- rhombohedral Y₆WO₁₂ (#148): HSE06+BSE binding energy of the lowest direct exciton 1.120 eV, energy of the lowest bright exciton 4.111 eV, refractive index at 589 nm with excitons 2.157
- orthorhombic iron trialuminide (#63): r2SCAN elastic constant (C11) 149 GPa, elastic constant (C12) 76.1 GPa, elastic constant (C13) 65.1 GPa, elastic constant (C22) 266 GPa, elastic constant (C23) 59.8 GPa, elastic constant (C33) 214 GPa
- NaSi (C2/c): r2SCAN bulk modulus 20 GPa; vs expt.: bulk modulus = 24 GPa (powder, Murnaghan equation of state)
- SrPdAgGa2 (I-4m2): r2SCAN reflectance (450 nm) 59 %, reflectance (550 nm) 67 %, reflectance (633 nm) 67 %, reflectance (650 nm) 67 %
- tetragonal Sr₂MgAg₇ (#115): r2SCAN states at the Fermi level per eV per atom of its element (Sr 4d) 0.68, states at the Fermi level per eV per atom of its element (Ag 4d) 0.044
- tetragonal tin(IV) fluoride (#139): revPBE (remark: it relaxed far from the starting structure) volume 21.0 Å³ per atom; vs expt.: volume = 13.01 Å³/atom (diffraction)
- tetragonal Ti₆FeCo (#139): r2SCAN (remark: metallic, and in good metals electrons carry most of the heat) bulk over shear modulus 1.94, longitudinal sound speed 6.15 km/s, transverse sound speed 3.40 km/s, mean sound speed 3.79 km/s, Debye temperature 455 K, minimum lattice thermal conductivity 1.2 W/(m K)
- tetragonal AuCu₂Zn (#123): HSE06 calculated band gap 0.00 eV
- monoclinic Mn(N₂H₅)Cl₃·2H₂O (#14): HSE06 sizes of the largest moments within atomic spheres (Mn) 4.26 μB
- hexagonal KSc₃₂As₂₈Te₈ (#187): r2SCAN+rVV10 formation energy -1.51 eV per atom
- monoclinic Ba₆TeSe₅ (#12): r2SCAN+rVV10 rms displacement at 298 K (Se, a) 0.111 Å, rms displacement at 298 K (Se, b) 0.111 Å, rms displacement at 298 K (Se, c) 0.111 Å
- orthorhombic Ni₄AgBi₅ (#63): r2SCAN+rVV10 density 11.39 g/cm³, cohesive energy 3.52 eV/atom, states at Fermi level 0.53 per eV per atom